Computed values

CaYRh4Sn2 (space group P4/mmm)
functional: r2SCAN
volume: 17.8 Å^3/atom

Na2TiF6 (space group P321)
functional: r2SCAN
clamped-ion dielectric permittivity ε(∞): 2.08

PrCo2Ga6 (space group P4/mmm)
functional: r2SCAN
volume: 16.1 Å^3/atom

Rh7B3 (space group P63mc)
functional: r2SCAN
density ρ: 10.78 g/cm³
decomposition energy (negative if stable): 19 meV/atom
cohesive energy per atom: 5.93 eV/atom
DOS at E_F: 0.96 per eV per atom
expt.: density 10.823 g/cm³ (X-ray)

Cs3LiAg2Te3 (space group P3m1)
functional: r2SCAN
electronic contribution to the dielectric constant from r2SCAN: 5.49

CoMnO2 (space group I-42d)
functional: r²SCAN+U
formation energy per atom: -1.59 eV/atom

B2 IrAl, under biaxial strain of -0.5% in the (001) plane
functional: PBE
elastic strain energy: 0.722 meV/atom
mean in-plane stress (negative in compression): -1.387 GPa

Ta2Be (space group I4/mcm)
functional: r2SCAN
density ρ: 13.92 g/cm³
decomposition energy (negative if stable): -16 meV/atom
cohesive energy per atom: 6.76 eV/atom
DOS at E_F: 0.58 per eV per atom

LuHg8Ga (space group R-3m)
functional: r2SCAN
volume: 23.5 Å^3/atom

ZrMoSb (space group I4/mmm)
functional: r²SCAN, for the best-conducting or the mean polarisation
lowest plasmon energy for the most conductive or the average polarisation: 18.88 eV

Tl3NbO4 (space group R3m)
functional: r²SCAN+rVV10
density ρ: 7.83 g/cm³
decomposition energy (negative if stable): 83 meV/atom
cohesive energy per atom: 4.80 eV/atom

KIn5S8 (space group C2/m)
functional: HSE06
calculated band gap: 2.32 eV

CaNi2O4 (space group Imma)
functional: r²SCAN+U
density ρ: 4.57 g/cm³
decomposition energy (negative if stable): 76 meV/atom

TiOsP (space group P-62m)
functional: r²SCAN, for the best-conducting or the mean polarisation
lowest plasmon energy for the most conductive or the average polarisation: 23.39 eV

CaPt2O4 (space group I41/a)
functional: r2SCAN
volume: 12.4 Å^3/atom

Rb3AsTe4 (space group I-43m)
functional: r²SCAN+rVV10
first-step gravimetric O2 capacity: 0.8 %

Cu3AgI4 (space group P-43m)
functional: PBEsol
volume: 27.9 Å^3/atom

TaTeI3 (space group C2/m)
functional: r²SCAN+D4
maximum magnetic moment on an individual atom: 0.06 μB
volume magnetization μ_0M: 0.00 T
Fermi-level spin polarization magnitude: 19 %
E(lowest non-FM order) − E(FM): 1 meV per magnetic atom

B3 AlP, under an applied pressure of 4.5 GPa
functional: PBEsol
incompressibility: 105 GPa
expt.: AlP (F-43m) at ambient pressure: bulk modulus 95 GPa

NaCl-type SnSe
functional: vdW-DF-cx
volume: 26.6 Å^3/atom
expt.: volume 27.27 Å³/atom (diffraction)

wurtzite AlN (space group P63mc)
functional: PBEsol
lowest ω_opt(Γ) (< 0 if imaginary): 233.3 cm⁻¹
average κ_L at 300 K: 305.1 W/mK
lattice thermal conductivity κ_⊥ (normal to c) at 300 K: 314.8 W/mK
lattice thermal conductivity κ_L along c at 300 K: 285.8 W/mK
isotopically pure lattice thermal conductivity κ_pure at 300 K, averaged over x, y and z: 305.5 W/mK
expt.: thermal conductivity 170 W/(m K) (packaging ceramic), thermal conductivity 2.85 W/(cm K), or 285 W/(m K) (wurtzite, 300 K, highest measured value), thermal conductivity 170 W/(m K) (packaging material)

PbCdSe2 (space group Pmn21)
functional: PBE+D3(BJ)
orientationally averaged effective hole mass (harmonic average): 0.364 m_e

Li2LaAl (space group Fm-3m)
functional: r2SCAN
formation energy per atom: -0.21 eV/atom

Zn3Te2Se (space group P3m1)
functional: the study of doping limits (r²SCAN+rVV10, against HSE06's band edges)
p-type doping limit above the VBM: -0.69 eV
upper limit of the Fermi level under n-type doping, measured down from the CBM: -0.09 eV

InSnBr3 (space group R3c)
functional: DD-RSH-CAM with spin-orbit coupling
offset of the lowest direct gap above the band gap calculated with DD-RSH-CAM: 0.15 eV

LiPO3 (space group Pbcm)
functional: r2SCAN
magnetic moment per atom: 0.00 Bohr magnetons per atom

BaLa3PS4 (space group Cmc21)
functional: PBE
density ρ: 4.49 g/cm³
decomposition energy (negative if stable): 31 meV/atom
cohesive energy per atom: 5.40 eV/atom

LiNbO3-type MnSnO3
functional: r²SCAN+rVV10
largest altermagnetic band splitting: 0.11 eV
energy gain of the most stable altermagnetic configuration over the lowest non-altermagnetic one: 8.2 meV per magnetic atom

diamond (C), under biaxial strain of +1% in the (001) plane
functional: PBEsol
lowest ω_opt(Γ) (< 0 if imaginary): 1281 cm⁻¹
average κ_L at 300 K: 2172 W/mK
lattice thermal conductivity κ_⊥ (normal to c) at 300 K: 2168 W/mK
lattice thermal conductivity κ_L along c at 300 K: 2181 W/mK
isotopically pure lattice thermal conductivity κ_pure at 300 K, averaged over x, y and z: 3033 W/mK
expt.: unstrained C (diamond, Fd-3m): thermal conductivity 2000 W/(m K)

CaAl2Si2-type BaCd2As2
functional: r²SCAN+rVV10
m_h* along the heaviest direction: 0.62 m_e
energy separation between the highest and second-highest valence bands at the VBM k-point: 0.00 eV
minimum interband spacing to the next-higher band over near-edge electron states: 0.07 eV
closest approach in energy of the top valence band to the next lower band around the VBM: 0.00 eV
mean effective mass m* of the heavier charge carrier: 0.36 m_e
e–h directional contrast: 4.8

CsAu (space group Pm-3m), -2.4% biaxial strain in the (110) plane
functional: SevenNet-0 (machine-learned potential)
elastic strain energy: 3.309 meV/atom
mean in-plane stress (negative in compression): -0.566 GPa

Ca2CrNbO6 (space group P21/c)
functional: r²SCAN+U
maximum magnetic moment on an individual atom: 2.35 μB
E(lowest non-FM order) − E(FM): -63 meV per magnetic atom